Calculated properties

We ran r2SCAN+rVV10 with HSE06 band edges on the point defect Sb_In in monoclinic InAl₂Sb₃ (indium aluminum antimonide) [#9] (remark: further charges may be stable) and found that its unpaired electrons (charge +2) is 0.00, its unpaired electrons (charge +1) is 1 and its unpaired electrons (charge 0) is 0.00.
When the point defect Sb_Ge in monoclinic Ca1 Ge2 Mg1 O6 [#15] is calculated with r2SCAN with HSE06 band edges, the emission width at 300 K (hole capture at charge 0) is 0.78 eV.
When the point defect Si_Se in monoclinic Ba2 Se4 Si1 [#11] (at (0.59, 0.25, 0.36) on a 2e lattice site) is calculated with r2SCAN+rVV10 with HSE06 band edges, the unpaired electrons (charge +2) is 0.00, the unpaired electrons (charge +1) is 1, the unpaired electrons (charge 0) is 2, the unpaired electrons (charge -1) is 1 and the unpaired electrons (charge -2) is 0.00.
When cubic HfNiZnAl intermetallic [#216] is calculated with DFT (r2SCAN), the mean Bader charge (Hf) is 1.40 e, the mean Bader charge (Ni) is -1.49 e, the mean Bader charge (Zn) is -0.94 e and the mean Bader charge (Al) is 1.03 e.
We ran DFT (PBEsol) on the neutral point defect Hᵢ in tetragonal ordered SrZn₂Ge₀.₅Si₁.₅ [#115] (periodic cell with 30 atoms) and found that its density of states within about 0.4 eV of the Fermi level is 0.195 states/eV per atom.
When hexagonal AgVS₂ (silver vanadium sulfide) [#194] is calculated with DFT (r2SCAN) (remark: With all its spins parallel, the crystal lies 24 meV per spin above this order in r2SCAN, which is far less than in the model. So its spins don't follow the model, and none of these values can be relied on), the mean spins with what they induce (V) is 0.60 μB.
We ran vdW-DF3-opt2 on rhombohedral ruthenium diboride [#166] and found that its formation energy is -0.2 eV/atom.
When tetragonal CoNi₈Sn₂S₂ (cobalt nickel tin sulfide) [#119] is calculated with DFT (r2SCAN), the volume is 13 Å³/atom.
We ran DFT (r2SCAN) on the (100) face of monoclinic Ag₃CrF₇ (silver chromium fluoride) [#8] (terminated by 2 F, with F beneath) and found that its mean surface energy is 0.20 J/m² and its mean tensile surface stress averaged over directions is 0.8 N/m.
When rock-salt titanium nitride [#225] is calculated with DFT (r2SCAN), the width of the clear window above the lowest plasmon is 0.00 eV, the width of the hyperbolic range of photon energy is 0.00 eV, the chroma C* is 54, the lightness L* is 87, the redness a* is -3 and the yellowness b* is 54.
We ran r2SCAN+rVV10 on Tl6Se2S [C2/m] and found that its band centre from the valence band top (filled shells, S 3p) is -2.66 eV.
When BaSr2CaTe4 [P2/m] is calculated with r2SCAN+SOC, the volume is 38 Å³/atom.
We ran SevenNet-0 (machine-learned potential) on Ag3SO4F [P-43m] (-3.6% biaxial strain in the (001) plane) and found that its volume is 15 Å³/atom.
When orthorhombic hafnia [#31] is calculated with DFT (r2SCAN), the nearest neighbours (Hf–O) is 2.06 Å.
We ran hybrid DFT (HSE06) on the (112̄0) face of rhombohedral FeAuF₆ (iron gold fluoride) [#148] (F-terminated, with F and F beneath, from the bulk band edges) and found that its surface ionization energy is 10.0 eV.
When double perovskite Sr₂AlSbO₆ is calculated with DFT (r2SCAN), the electron effective mass is 0.34 m_e.
As measured, NiSi2 (Fm-3m) has a volume of 13.17 Å³/atom (diffraction). When cubic nickel disilicide [#225] is calculated with DFT (PBEsol), the volume is 13 Å³/atom.
We ran r2SCAN+rVV10 on triclinic C₁₅H₁₄F₃N₃O₃ [#2] and found that its nearest neighbours (C–H) is 1.08 Å, its nearest neighbours (C–C) is 1.21 Å, its nearest neighbours (C–O) is 1.21 Å, its nearest neighbours (C–N) is 1.33 Å and its nearest neighbours (C–F) is 1.34 Å.
Measurements on LiCoO2 (R-3m) find a longitudinal speed of sound of 6.961 km/s (polycrystal, 95% dense, ultrasonic pulse-echo) and a transverse speed of sound of 4.09 km/s (roughly, at 95% of full density, by pulse-echo ultrasound, on a textured polycrystal). We ran r2SCAN+U on O3-LCO and found that its bulk over shear modulus is 1.56, its longitudinal sound speed is 7.72 km/s, its transverse sound speed is 4.54 km/s, its mean sound speed is 5.03 km/s, its Debye temperature is 750 K and its minimum lattice thermal conductivity is 2.3 W/(m K).
When the point defect Gaᵢ in tetragonal ordered Ga₀.₇₅Al₀.₂₅P [#121] is calculated with hybrid DFT (HSE06), the transition level above valence band (+1/0) is 2.24 eV and the transition level below conduction band (+1/0) is 0.04 eV.
We ran r2SCAN+U on trigonal Cr1 O6 Pr1 Te1 [#163] (absolute temperature 300 K) and found that its frequency below which heat is carried in 100 nm grains (50%) is 87 cm-1 and its frequency below which heat is carried in 100 nm grains (90%) is 323 cm-1.
We ran DFT (r2SCAN) on tetragonal BaMg₄Au₂ intermetallic [#136] and found that its quadrupole coupling size (Mg) is 5.04 MHz and its highest NQR line (Mg) is 1.40 MHz.
We ran r2SCAN+U on the (100) surface of Ba2TaMoO6 [Fm-3m] (ending in Ba2O2 over TaMoO4, from the bulk band edges) and found that its surface electron affinity is 0.3 eV.
We ran DFT (r2SCAN) on V4WMo4 [I4/mmm] and found that its reflectance (450 nm) is 58 %, its reflectance (550 nm) is 59 %, its reflectance (633 nm) is 60 % and its reflectance (650 nm) is 61 %.